DFT-r2SCAN run on SrZrO3 [R-3c] finished: computed E_g = 4.25 eV
DFT-HSE06 run on BaSrY4O8 [Pmc21] finished: computed E_g = 4.98 eV
r2SCAN+U run on Li2MnSn3O8 [R-3m] finished: computed E_g = 1.23 eV
DFT-HSE06 run on Rb3NaCd2F9 [P-3m1] finished: computed E_g = 0.00 eV
DFT-HSE06 run on LiBaH3 [Pm-3m] finished: computed E_g = 3.26 eV
DFT-HSE06 run on C18H12Br2O2 [P21] finished: computed E_g = 2.57 eV
HISS run on B2NP [R3m] finished: computed E_g = 1.40 eV
DFT-HSE06 run on K2Cu3(SeO3)4 [P-1] finished: computed E_g = 3.59 eV
DFT-r2SCAN run on YRhGe3 [P2/m] finished: computed E_g = 0.00 eV
DFT-HSE06 run on SrN6 [P21/m], +1.5% axial strain along [100] at fixed cross-section finished: computed E_g = 5.19 eV
r2SCAN+SOC run on Hf4B2GeZn [P-6m2] finished: computed E_g = 0.00 eV
DFT-HSE06 run on Cu8SiSe6 [Pmn21] finished: computed E_g = 1.29 eV [measured: Cu8SiSe6 (phase matching PDF 00-039-1200, Pmn21): band gap 1.33 eV (film, photoluminescence)]
DFT-r2SCAN run on LiScCuAl [F-43m] finished: computed E_g = 0.00 eV
DFT-HSE06 run on Ag2Pt2US6 [C2/m] finished: computed E_g = 0.39 eV
optB86b-vdW run on zirconium orthogermanate [R-3m] finished: computed E_g = 1.61 eV
DFT-r2SCAN run on Ca2Y3Sn4 [P21/c] finished: computed E_g = 0.00 eV
DFT-PBEsol run on copper(I) ferrite [P63/mmc], ↑↓↑↓ spin order finished: computed E_g = 0.00 eV [measured: CuFeO2 (delafossite, R-3m): band gap 1.5 eV (indirect, approximate)]
optPBE-vdW run on Y2PdAg [P4/mmm], biaxially strained by +1% in the (110) plane finished: computed E_g = 0.00 eV
DFT-HSE06 run on Sr2MnGeO6 [Fm-3m] finished: computed E_g = 1.54 eV
DFT-HSE06 run on Rb2MnTiS4 [Fddd] finished: computed E_g = 2.19 eV
DFT-HSE06 run on KGe2V3O9 [P63/mmc] finished: computed E_g = 3.02 eV
DFT-HSE06 run on PtRu2O6 [P-3m1] finished: computed E_g = 1.41 eV
HSEsol run on Ba31CaTi7SiN32 [P1] finished: computed E_g = 1.69 eV
DFT-HSE06 run on Cu0.333Ag2.667PSe4 [Pmn21], random solid solution finished: computed E_g = 1.44 eV
DFT-HSE06 run on RbPbTaS4 [P21/m] finished: computed E_g = 3.30 eV
DFT-HSE06 run on MgTe [Fm-3m] finished: computed E_g = 1.07 eV [measured: MgTe (phase not stated): band gap 3.49 eV]
DFT-HSE06 run on Ti2TaVN2 [P4mm] finished: computed E_g = 0.00 eV
optB88-vdW run on ordered TiS1.25Se0.75 [Pm] finished: computed E_g = 0.00 eV
DFT-HSE06 run on MgxV1−xS (x = 0.875) [Fm-3m], random solid solution finished: computed E_g = 2.85 eV
DFT-HSE06 run on Ag3Zn [Pm-3m] finished: computed E_g = 0.00 eV
DFT-HSE06 run on Ag3PbF7 [Cm] finished: computed E_g = 1.71 eV
DFT-r2SCAN run on Sr2P [R-3m] finished: computed E_g = 0.00 eV